Al₆Cu₃Ni₂Co (Pm, monoclinic) (+4.5% isotropic strain within the (001) plane) was studied in PBEsol, where its lattice constant a equals 6.791 Å, its unit-cell edge length b equals 3.022 Å, its cell parameter along the c axis equals 8.073 Å, its ρ equals 5.729 g/cm^3, its ⟨dNN⟩ equals 2.511 Å and its shortest Ni–neighbor distance in the first coordination shell equals 2.481 Å. SnIn₂MnO₆ (R3, rhombohedral) was studied in r²SCAN, where its lattice constant a equals 5.450 Å, its cell parameter along the c axis equals 14.48 Å, its ρ equals 6.677 g/cm^3, its ⟨dNN⟩ equals 2.091 Å, its shortest Mn–neighbor distance in the first coordination shell equals 2.109 Å and its distance from manganese to the furthest atom in its first coordination sphere equals 2.324 Å. Measurements on Al2Mn3Si3O12 (Ia-3d) find a = 11.62 Å (291.9 K, X-ray powder diffraction at 18.7 °C). Within vdW-DF2, spessartine (Al₂Mn₃Si₃O₁₂) is found to have a lattice constant a of 11.868 Å. Sn₅AgSr₂ (I4mm, tetragonal) was studied in r²SCAN, where its lattice constant a equals 6.634 Å and its cell parameter along the c axis equals 10.84 Å. As measured, In4Se3 (Pnnm) has a = 15.287, b = 12.306, c = 4.08 Å (powder X-ray diffraction, on the paper's own axes). Within r²SCAN, In₄Se₃ (Pnnm, orthorhombic) is found to have a lattice constant a of 12.475 Å, a unit-cell edge length b of 15.627 Å and a cell parameter along the c axis of 4.109 Å. Cu₄PtLa (F4̄3m, cubic) was studied in r²SCAN, where its lattice constant a equals 7.161 Å. As measured, LiZnNbO4 (P4322) has a = 6.098 Å (tetragonally distorted spinel). Within HSEsol, tetragonal spinel LiZnNbO4 (P4322) is found to have a lattice constant a of 6.026 Å and a cell parameter along the c axis of 8.302 Å. Within r²SCAN, Ca substituting for Ba (next to 12 Ag and 6 Au) in Ba2Au5Ag5 (Pmmm) (1 in 4) is found to have a lattice constant a of 4.628 Å, a unit-cell edge length b of 5.684 Å, a cell parameter along the c axis of 10.02 Å, a ⟨d⟩ from the doped site to its 18 NNs of 3.504 Å and a relative change in mean atomic volume of -2.138 %. TlCdCsCl₆ (P312, trigonal) (+0.75% isotropic strain within the (0001) plane) was studied in r²SCAN, where its lattice constant a equals 6.856 Å, its cell parameter along the c axis equals 7.763 Å, its ρ equals 3.481 g/cm^3, its ⟨dNN⟩ equals 2.718 Å, its shortest Cs–neighbor distance in the first coordination shell equals 3.497 Å and its distance from cesium to the furthest atom in its first coordination sphere equals 3.497 Å. A substitutional Br impurity at the Se site in ZrAg₃KSe₄ (P4̄3m, cubic) (on 1 of 16 sublattice sites) was studied in r²SCAN, where its lattice constant a equals 6.527 Å, its ⟨d⟩ from the doped site to its 5 NNs equals 3.117 Å and its relative change in mean atomic volume equals 1.768 %. In experiments on SnSe (Pnma), the density is 6.179 g/cm³. beta-SnSe (Cmcm, orthorhombic) was studied in r²SCAN+rVV10, where its lattice constant a equals 4.251 Å, its unit-cell edge length b equals 11.81 Å, its cell parameter along the c axis equals 4.233 Å, its ρ equals 6.181 g/cm^3, its ⟨dNN⟩ equals 2.706 Å and its shortest Se–neighbor distance in the first coordination shell equals 2.706 Å. Within r²SCAN+D3(BJ), In substituting for Se (site 2 of 2) in GaSe (P-6m2) (1 in 16) is found to have a lattice constant a of 3.764 Å, a cell parameter along the c axis of 15.92 Å, a ⟨d⟩ from the doped site to its 3 NNs of 2.752 Å and a relative change in mean atomic volume of -0.509 %. BiY₂Te (R3̄m, rhombohedral) was studied in PBEsol, where its lattice constant a equals 4.367 Å, its cell parameter along the c axis equals 21.25 Å, its ρ equals 7.299 g/cm^3 and its ⟨dNN⟩ equals 3.080 Å. Ca2Ni2O5 (P4/mmm) (+2.4% biaxial strain in the (110) plane) was studied in r²SCAN, where its lattice constant a equals 3.689 Å, its cell parameter along the c axis equals 7.554 Å, its ρ equals 4.486 g/cm^3, its ⟨dNN⟩ equals 2.011 Å, its shortest Ni–neighbor distance in the first coordination shell equals 1.868 Å and its distance from nickel to the furthest atom in its first coordination sphere equals 1.897 Å. In the lab, PbTaSe2 (P-6m2) shows a = 3.44, c = 9.35 Å (diffraction). Within HSEsol, PbTaSe2 (P-6m2) is found to have a lattice constant a of 3.413 Å and a cell parameter along the c axis of 9.320 Å. Measurements on ZnBr2 (I41/acd) find a = 11.434, c = 21.8 Å. Within PBEsol, ZnBr₂ (I4₁/acd, tetragonal) is found to have a lattice constant a of 11.851 Å and a cell parameter along the c axis of 21.235 Å. When Na2S (Fm-3m) is measured, a = 6.526 Å (antifluorite). antifluorite Na₂S (Fm3̄m, cubic) was studied in RPBE, where its lattice constant a equals 6.676 Å. As measured, Ta2C (P-3m1) has a = 3.097, c = 4.94 Å. Within BLYP, alpha-Ta₂C is found to have a lattice constant a of 3.158 Å and a cell parameter along the c axis of 4.998 Å. V substituting for Cr in TiCr (P63/mmc) (1 in 18) was studied in r²SCAN, where its lattice constant a equals 4.866 Å, its cell parameter along the c axis equals 8.280 Å, its ⟨d⟩ from the doped site to its 6 NNs equals 2.504 Å and its relative change in mean atomic volume equals 0.436 %. Within PBEsol, a substitutional Fe impurity at the Co site (10-fold site) in ordered CoNiGe₀.₅Si₁.₅ (Pm, monoclinic) (on 1 of 8 sublattice sites) is found to have a lattice constant a of 5.242 Å, a unit-cell edge length b of 3.131 Å, a cell parameter along the c axis of 5.805 Å, a ⟨d⟩ from the doped site to its 10 NNs of 2.472 Å and a relative change in mean atomic volume of -0.032 %. Within PBEsol, CaMgAg3AuIn2 (Cm) is found to have a lattice constant a of 8.450 Å, a unit-cell edge length b of 4.698 Å, a cell parameter along the c axis of 8.594 Å, a ρ of 8.632 g/cm^3 and a ⟨dNN⟩ of 2.835 Å. As measured, BaMn2As2 (I4/mmm) has a = 4.169, c = 13.473 Å (tetragonal ThCr2Si2-type, single crystal, 293 K, single-crystal x-ray diffraction). BaMn2As2 (I4/mmm) was studied in PBE+D3, where its lattice constant a equals 4.035 Å and its cell parameter along the c axis equals 13.089 Å. A substitutional Ag impurity at the Zn site in Zn₂SrP₂ (I4/mmm, tetragonal) (on 1 of 10 sublattice sites) was studied in r²SCAN, where its lattice constant a equals 3.970 Å, its cell parameter along the c axis equals 12.72 Å, its ⟨d⟩ from the doped site to its 8 NNs equals 2.684 Å and its relative change in mean atomic volume equals 0.214 %. Re substituting for Mo (site 2 of 2) in a sheet of Nb2WMo2S10 (1 in 4) was studied in r²SCAN, where its lattice constant a equals 3.257 Å, its unit-cell edge length b equals 28.20 Å, its vertical distance between the top and bottom atoms equals 3.136 Å, its ⟨d⟩ from the doped site to its 6 NNs equals 2.396 Å and its per-atom area change ΔA/A0 equals -0.621 %.